RuMgO₄Cl (C2/m, monoclinic) | r2SCAN | magnetic moment 0.14 μB/atom
Ho₃NdS₆ (P2₁/m, monoclinic) | r2SCAN | elastic constant C46 0.0 GPa
GaZn₂CuS₄ (I4̄2m, tetragonal), temperature: 300 | Boltzmann equation in PET-MAD, on a structure that the potential relaxed and DFT didn't | direction-averaged lattice thermal conductivity at room temperature from the phonon BTE with a machine-learning interatomic potential 12.05 W/m-K | phonon thermal conductivity in the direction of highest conductivity at room temperature from Boltzmann transport calculations with an ML potential 12.16 W/m-K | smallest eigenvalue of κ_lat (ML potential, phonon BTE, T = 300 K) 11.82 W/m-K | MLIP-based Boltzmann-transport lattice thermal conductivity anisotropy (highest/lowest direction) at room temperature 1.03 | mean phonon thermal conductivity κph at room temperature for isotopically pure material (Boltzmann transport, machine-learned force field) 12.21 W/m-K | mean ratio of phonon linewidth to phonon frequency at room temperature from the Boltzmann equation with MLIP force constants 2.53 %
BaMg₂As₂O₈ (R3̄, rhombohedral) | Boltzmann equation in r²SCAN | Wigner coherence term as a fraction of the total lattice thermal conductivity at room temperature (r2SCAN, Boltzmann transport) 10.04 % | κL,max/κL,min at room temperature (r2SCAN, BTE) 2.56 | r2SCAN BTE phonon thermal conductivity κph in the direction of poorest heat conduction at room temperature 1.66 W/m-K | average phonon broadening relative to mode frequency at room temperature from the BTE with the r2SCAN functional 2.21 % | r2SCAN direction-averaged lattice thermal conductivity κL at room temperature 3.38 W/m-K
AmBrCl (Pnma, orthorhombic) | r²SCAN+rVV10 | average QTAIM atomic volume of Am 22.4 Å³ | average QTAIM atomic volume of Br 31.3 Å³ | average QTAIM atomic volume of Cl 24.4 Å³
C₈H₁₈ClLiN₂O₄ (Fdd2, orthorhombic) | r²SCAN+rVV10 | E_above_hull 123 meV atom⁻¹ | E_coh 4.27 eV per atom | calculated density 1.33 g/cm³
HgLiFrSe₂ (I4̄m2, tetragonal), Bi on the Se site, 1 out of 10 | LDA | total spin magnetic moment of the cell 0.997 Bohr magnetons | maximum site-projected spin moment 0.409 Bohr magnetons
C₆H₁₂K₂MnN₈O₁₆ (P1̄, triclinic) | r²SCAN+U+rVV10 | V/N 10.2 Å3/atom; vs expt.: volume 10.67 Å³/atom (163 K, diffraction)
Mo₇V₃ (C2/m, monoclinic) | r2SCAN | imaginary part of the interband dielectric function at 3 eV 23 | imaginary part of the interband dielectric function at 5 eV 16
K₂Co(CO₃)₂·4H₂O (P2₁/c, monoclinic) | r²SCAN+U+rVV10 | V/N 9.9 Å3/atom; vs expt.: volume 10.35 Å³/atom (diffraction)
Sr₄PSe₂Br (P2/m, monoclinic) | r²SCAN+rVV10 shifted to the HSE06 gap | theoretical absorption onset energy minus bandgap 0.24 eV | photon energy hν at the 10 per micron onset of direct absorption 2.81 eV | direct contribution to the absorption coefficient at 589 nm 1.7 per μm | ideal solar cell efficiency η (thickness L = 0.5 μm, direct absorption) 24.1 %
4H-SiC, silicon divacancy (V(Si)–V(Si)) | HSE06 (remark: v_Si–v_Si(-4) can rearrange into a lower defect; v_Si–v_Si(-4) may not be converged; v_Si can rearrange into a lower defect) | complex binding energy for V(Si)′′ + V(Si)′′ ⇌ (V(Si)-V(Si))′′′′ (energy cost of separating the pair) -1.36 eV
RhPt6Al (P4/mmm) | r2SCAN | imaginary part of the interband dielectric function at 3 eV 14 | imaginary part of the interband dielectric function at 5 eV 5.3
Ga₄ZnPd₃Sr₂ (P4̄m2, tetragonal) | HSE06 | V/N 20.4 Å3/atom
AuLa₃N₃ (P4/mmm, tetragonal) | HSE06 | ΔHf -1.19 eV per atom
Ag₄SiGeTe₆ (Cm, monoclinic) | r²SCAN+rVV10 | theoretical E_gap 0.00 eV
Pb₂BaBr₆ (P3̄1m, trigonal) | r²SCAN+rVV10 shifted to the HSE06 gap | refractive index in the long-wavelength limit 1.99 | ε_inf 3.96 | refractive index at 589 nm 2.07 | long-wavelength refractive-index anisotropy 0.022 | optical birefringence at 589 nm 0.025 | Abbe value 18
MoNbZr₂C₄ (R3m, rhombohedral) | r2SCAN | shortest Mo–C bond length 2.21 angstrom | shortest Nb–C bond length 2.24 angstrom | shortest Zr–C bond length 2.32 angstrom
monoclinic Li₃BN₂, B antisite on the N site, site multiplicity 4, Wyckoff letter e, coordinates 0.07 0.56 0.78 | HSE06 | trap level Et − Ev (+/0) 0.90 eV | trap depth Ec − Et (+/0) 3.80 eV | trap level Et − Ev (0/-) 2.58 eV | trap depth Ec − Et (0/-) 2.12 eV | trap level Et − Ev (-/2-) 3.36 eV | trap depth Ec − Et (-/2-) 1.34 eV
CuNbGe (P4/nmm, tetragonal) | r2SCAN | 4d-projected local density of states at the Fermi level per eV per niobium atom 0.41 | 3d-projected local density of states at the Fermi level per eV per copper atom 0.031 | 4s-projected local density of states at the Fermi level per eV per germanium atom 0.004 | 4p-projected local density of states at the Fermi level per eV per germanium atom 0.056
GaZnHf₂ (Amm2, orthorhombic) | HISS | N(E) within ~0.2 eV of EF 0.465 states/eV per atom | Fermi velocity averaged over the Fermi surface 6.286 10⁵ m/s
Ag₂Mg₁₀Ba (Fmmm, orthorhombic) | r2SCAN | ρλ product along the least favorable axis 18.0 ×10⁻¹⁶ Ω m²
Al₃Pt₄Sc (R3̄m, rhombohedral) | r2SCAN | Vzz at the Sc nucleus -0.91 ×10²¹ V/m² | (Vxx − Vyy)/Vzz at the Sc site 0.00 | abs(CQ) for Sc 4.85 MHz | max. NQR freq. (Sc) 1.04 MHz
Al₂Cu₂Te₃Se (C2, monoclinic), holes | r²SCAN with spin–orbit coupling | absolute Seebeck coefficient S(T = 300 K) at doping level N = 1e+18 cm⁻³ 432 μV/K | absolute Seebeck coefficient S(T = 300 K) at doping level N = 1e+19 cm⁻³ 248 μV/K | absolute Seebeck coefficient S(T = 300 K) at doping level N = 1e+20 cm⁻³ 120 μV/K | absolute Seebeck coefficient S(T = 300 K) at doping level N = 1e+21 cm⁻³ 49 μV/K